| Crystal | Space group | Case | Functional | Remark | Result | lab value |
|---|---|---|---|---|---|---|
| C3H9N3O2 | P212121 | - | r²SCAN+rVV10 | - | ΔE(VB1–VB2) 0.00 eV | - |
| Sc5Sb2As2 | Cmce | - | r2SCAN | - | DOS at E_F 0.58 per eV per atom | - |
| BaPtSnGe2 | I4mm, #107 | - | r2SCAN | - | enthalpy of formation -0.68 eV/atom | - |
| La4Mg3Zn | P4/mmm, #123 | - | r2SCAN | - | interband imaginary permittivity ε″ at 0.5 eV 51; interband imaginary permittivity ε″ at 0.75 eV 32; interband imaginary permittivity ε″ at 1 eV 34; interband imaginary permittivity ε″ at 1.25 eV 35; interband imaginary permittivity ε″ at 1.5 eV 27; interband imaginary permittivity ε″ at 2 eV 19 | - |
| Sc3PdCu2Al3 | P-62m | - | r2SCAN | - | 400–700 nm absorption cross section per volume of a sphere in water in the small-particle limit 19 μm²/μm³; 700–1350 nm absorption cross section per volume of a sphere in water in the small-particle limit 5.3 μm²/μm³ | - |
| FeCo10B3 | Fm-3m | - | r2SCAN | - | shortest Co–B bond length 2.04 Å; shortest Fe–Co bond length 2.34 Å | - |
| WMoSe4 | R3m, #160 | phosphorus substitutional on selenium (site 4 of 4), on 1 of 16 sublattice sites | HLE17 | - | theoretical maximum bandgap in the neighbourhood of the Fermi energy 0.671 eV; theoretical E_LUMO − E_HOMO 0.000 eV | Mo0.5W0.5Se2 (monolayer, P63/mmc): optical gap 1.57 eV (monolayer, 300 K, photoluminescence) |
| Sc2AgAu2Zn3 | P-4m2, #115 | - | r2SCAN | - | volume per atom 16.9 Å3/atom | - |
| Sc5Ga2Ge2 | Cmce, #64 | - | r2SCAN | - | plasma energy 2.19 eV; rms band velocity at the Fermi level 2.89 ×10⁵ m/s; resistivity–mean free path product (ρλ) 31.9 ×10⁻¹⁶ Ω m²; ω_p,min 2.00 eV; highest plasma frequency ω_p in any direction 2.35 eV; ρ × λ (best axis) 29.0 ×10⁻¹⁶ Ω m² | - |
| Ti2SnS3Se3 | P3m1 | -1.5% uniaxial strain along [1-100], other dimensions held | r²SCAN+rVV10 | - | average nearest-neighbor distance 2.514 Å; smallest first-neighbour distance of selenium 2.542 Å; maximum first-shell Se–neighbour separation r_max 2.582 Å | - |
| CaWB3 | P21/m | - | r2SCAN | - | 400–700 nm absorption cross section per volume of a sphere in water in the small-particle limit 17 μm²/μm³; 700–1350 nm absorption cross section per volume of a sphere in water in the small-particle limit 6.5 μm²/μm³ | - |
| Mn6Sn2C3 | P4_2/m, #84 | - | r2SCAN | - | net magnetization 1.38 μB/atom | - |
| α-VO(SO4) | P4/n, #85 | (001) facet, terminated by O over 4 O, from the bulk band edges | HSE06 | - | surface IP 8.13 eV | - |
| La2MnScSe5 | Cmc21 | - | r2SCAN | - | shortest Mn–Se bond length 2.44 Å; shortest Sc–Se bond length 2.70 Å; shortest La–Se bond length 3.05 Å | - |
| PbSn5Se6 | C2/m | +3.6% shear strain between [001] and [010] | SOGGA11 | - | theoretical energy gap 0.00 eV | - |
| Y2InGa2N5 | I4mm, #107 | - | PET-OMAD-S (machine-learned potential) | - | volume per atom 12.3 Å3/atom | - |
| Ce2OSe2 | Ibam | - | r2SCAN | - | shortest Ce–O bond length 2.36 Å; shortest Ce–Se bond length 3.00 Å | - |
| crystalline W3Ta on amorphous ZrO2 with 2 O/nm² between them | - | - | r²SCAN with HSE06 band edges | a learned potential made the glass; doubtful | E_F − E_v at the interface 3.772 eV | - |
| Cd3Cr9TeS15 | P1, #1 | - | r2SCAN | - | mass density 4.28 g/cc; decomposition energy ΔE_d (compound minus competing phases) 38 meV/atom; cohesive energy E_c 3.85 eV/atom | - |
| MnIrCoGe | F-43m, #216 | 9 GPa | HSE06 | - | net magnetization 1.28 μB/atom | - |
| La4RhPt | C2/c | - | r2SCAN | - | volume per atom 31.7 Å3/atom | - |
| Y2Cu | Pnma, #62 | - | r2SCAN | - | V_zz(Cu) -3.64 ×10²¹ V/m²; η of the EFG at Cu 0.77; magnitude of the Cu quadrupole coupling constant 19.4 MHz; highest nuclear quadrupole resonance frequency of copper 10.6 MHz | - |
| Y2ScZrAs4 | P2/m | - | r2SCAN | - | lightness (L*) 69; CIELAB a* -2; CIELAB b* -1; colour coordinate C* (CIELAB) 3 | - |
| double perovskite Ba2ZnMoO6 | - | - | PBEsol | - | volume per atom 13.1 Å3/atom | - |